DFT results

r2SCAN predicts that CsCuSe [Cmcm] has a volume of 34.7 A^3/atom.

r2SCAN predicts that CuWO3F2 [Cc] has a volume of 12.7 A^3/atom.

r2SCAN predicts that CoZn [Pm-3m] has a magnetization M of 0.00 μB/atom.

r2SCAN+rVV10 predicts that Rb2PtTe [Cmcm] has an E_form of -0.72 eV per atom.

HSE06 predicts that CuAsTe2 [R3m] has an E_form of 0.00 eV per atom.

HSEsol gives NaAlS2 [I-42d] an E_form of -1.35 eV per atom.

r2SCAN gives Sc2PtIn [P4/mmm] a magnetization M of 0.00 μB/atom.

PBEsol gives ScInN2 [R-3m] a length of lattice vector a of 3.246 angstrom, a unit-cell parameter c of 15.54 angstrom, a mass density of 6.597 g/cm^3, an average nearest-neighbor distance of 2.260 angstrom, a shortest bond length from In to its first coordination sphere of 2.317 angstrom and a longest In–neighbour distance in the first coordination sphere of 2.317 angstrom.

r2SCAN+rVV10 predicts that Lu2TeO6 (lutetium tellurate) [P321] has a mass density of 8.17 g/cm^3, a signed distance to the hull of all other phases (positive above) of -78 meV atom⁻¹ and a cohesive energy Ec of 6.01 eV per atom.

PBEsol+DMFT at 600 K with a fixed double counting gives SmRu2Si2 [I4/mmm] (remark: 4f levels left out) a DMFT magnetic-ion character of the band-edge states (lesser of the two edge values, 0 if there is no gap or a broad band defines it) of 0.0 %.

r2SCAN+rVV10 predicts that Cu2O [Pn-3m] has a mass density of 6.28 g/cm^3, a signed distance to the hull of all other phases (positive above) of 41 meV atom⁻¹ and a cohesive energy Ec of 4.19 eV per atom. Experimentally, it has a density of 6.04 g/cm³ (298 K) and a cohesive energy of 1094.4 kJ/mol (298 K).

PBEsol gives Mg3Zn3SSe5 [Cm] (2 + 2 superlattice) a volume of 23.6 A^3/atom.

PBEsol predicts that PdB [Pnma] has a lowest zone-centre optic mode frequency (negative when imaginary) of -137.7 cm⁻¹.

PBEsol gives cubic perovskite CsCdF3 [Pm-3m] a lowest zone-centre optic mode frequency (negative when imaginary) of 76.05 cm⁻¹, a κl,avg (300 K) of 1.415 W m-1 K-1 and a directionally averaged lattice thermal conductivity at room temperature without isotope scattering of 1.417 W m-1 K-1.

r2SCAN predicts that Cs2BiF5 [Cmcm] has a mass density of 5.39 g/cm^3, a signed distance to the hull of all other phases (positive above) of -2 meV atom⁻¹ and a cohesive energy Ec of 3.82 eV per atom.

PBE predicts that a (0 1 0) slab of CrF2 (chromous fluoride) [P21/c] (11.6 Å film) has a largest atomic spin magnetic moment of 3.339 μ_B.

band alignment (HSE06, as a correction to r2SCAN+rVV10) gives a (01-12) slab of ScInF6 [R-3] (against: GaAs) a HSE06 conduction band offset relative to GaAs of -0.13 eV, a valence-band discontinuity ΔEv seen by holes from GaAs (HSE06 hybrid functional) of 7.03 eV and a minimum band offset relative to GaAs (HSE06) of -0.13 eV.

r2SCAN predicts that NbRuCo2 [P4/mmm] has a lowest zone-centre optic mode frequency (negative when imaginary) of 165.5 cm⁻¹.

LDA gives MgZnO2 [R3m] (+1.5% biaxial strain in the (0001) plane) an E(ε) − E(0) of 4.264 meV atom⁻¹ and a mean in-plane stress σ∥ (positive = tensile) of 3.887 GPa.

r2SCAN+D4 predicts that La2ThO4I2 [I4/mmm] (temperature: 300) has a maximum over directions of the lattice thermal conductivity (LTC) at room temperature using r²SCAN with a dispersion correction of 8.4 W m-1 K-1, a lowest directional κL at room temperature (r2SCAN, phonon BTE) of 0.84 W m-1 K-1, a ratio of the largest to the smallest principal lattice thermal conductivity at room temperature in r2SCAN with van der Waals interactions of 10.0, an average lattice thermal conductivity κL at room temperature without isotope scattering (Boltzmann transport equation, r2SCAN) of 5.89 W m-1 K-1, a mode-averaged phonon linewidth normalized by frequency at room temperature in r2SCAN with van der Waals corrections of 1.9 % and a proportion of κL due to wave-like phonon tunnelling at room temperature (Boltzmann equation, r2SCAN) of 2 %.

DD-RSH-CAM with spin-orbit coupling predicts that Cs2LiAlAs2 [Ibam] has a computed band gap Eg of 2.43 eV.

PBE+D3(BJ) gives ZrNCl (zirconium chloronitride) [R-3m] (at 6 GPa) a computed band gap Eg of 1.70 eV. In experiments on ZrNCl (R-3m) at ambient pressure, the band gap is 2.5 eV.

PBE+D3(BJ) gives a sheet of BiSbTe3 [R3m] (3 layers) an energy of cleavage of 0.47 J m⁻².

PBEsol gives NbMoO5 [Amm2] (-1.5% biaxial strain in the (001) plane) a volume of 13.2 A^3/atom.